Calculated properties

When Mo3Ag (No. 221) (at the lattice parameters of Mo3Ni) is calculated with r²SCAN, the density of states within about 0.2 eV of the Fermi level is 0.495 states/eV per atom and the mean Fermi velocity is 7.615 10⁵ m/s.
In experiments on unstrained Rb2S (Fm-3m), the volume is 37.31 Å³/atom (diffraction). We ran SevenNet-0 (machine-learned potential) on cubic Rb2S (under biaxial strain of -0.8% in the (001) plane) and found that its volume is 39.7 Å³/atom.